Within r2SCAN+U, Ba2HoUO6 [I4/m] is found to have a mean atomic volume of 16.4 A^3/atom.
Li2TlMgSbSe4 [P63mc] was studied in r2SCAN+rVV10, where its mean atomic volume equals 23.9 A^3/atom.
Within r2SCAN+rVV10, RbMnP [P4/nmm] is found to have a mean atomic volume of 24.1 A^3/atom.
Co3Si2 [P-3m1] was studied in r2SCAN meta-GGA, where its mean atomic volume equals 11.2 A^3/atom.
Within r2SCAN+D3(BJ), Ba2SrCaO4 [P2/m] is found to have a mean atomic volume of 18.0 A^3/atom.
Within HSE06 hybrid DFT, K3VO4 [Fmm2] (no spin) is found to have a mean atomic volume of 18.0 A^3/atom. When K3VO4 (I-42m) is measured, the volume is 17.82 Å³/atom (diffraction).
W2MoCo3 [Pmm2] (at 1.5 GPa) was studied in PET-OMAD-S (machine-learned potential), where its mean atomic volume equals 12.8 A^3/atom.
BaFePu2N4 [Cmcm] was studied in r2SCAN meta-GGA, where its mean atomic volume equals 15.6 A^3/atom.
Within r2SCAN meta-GGA, Ca3MgU2N6 [C2/m] is found to have a mean atomic volume of 14.3 A^3/atom.
Within r2SCAN+rVV10, K5US5 [C2/m] is found to have a mean atomic volume of 30.6 A^3/atom.
AuInMoS4 [Pc] was studied in r2SCAN+rVV10, where its mean atomic volume equals 21.7 A^3/atom.
ScYO4 [Cm] was studied in DFT (PBEsol), where its mean atomic volume equals 11.5 A^3/atom.
Within r2SCAN meta-GGA, RbHg3Cd3GeAs3S12 [R3] is found to have a mean atomic volume of 26.2 A^3/atom.
Within r2SCANh, BaGa2O4 [Pna21] is found to have a mean atomic volume of 15.4 A^3/atom.
Within HSEsol, Ruddlesden-Popper Sr2TiO4 is found to have a mean atomic volume of 13.2 A^3/atom. In the lab, it shows a volume of 13.58 Å³/atom (diffraction).
Within DFT (PBEsol), Na2Ca2PAs [P4mm] is found to have a mean atomic volume of 28.6 A^3/atom.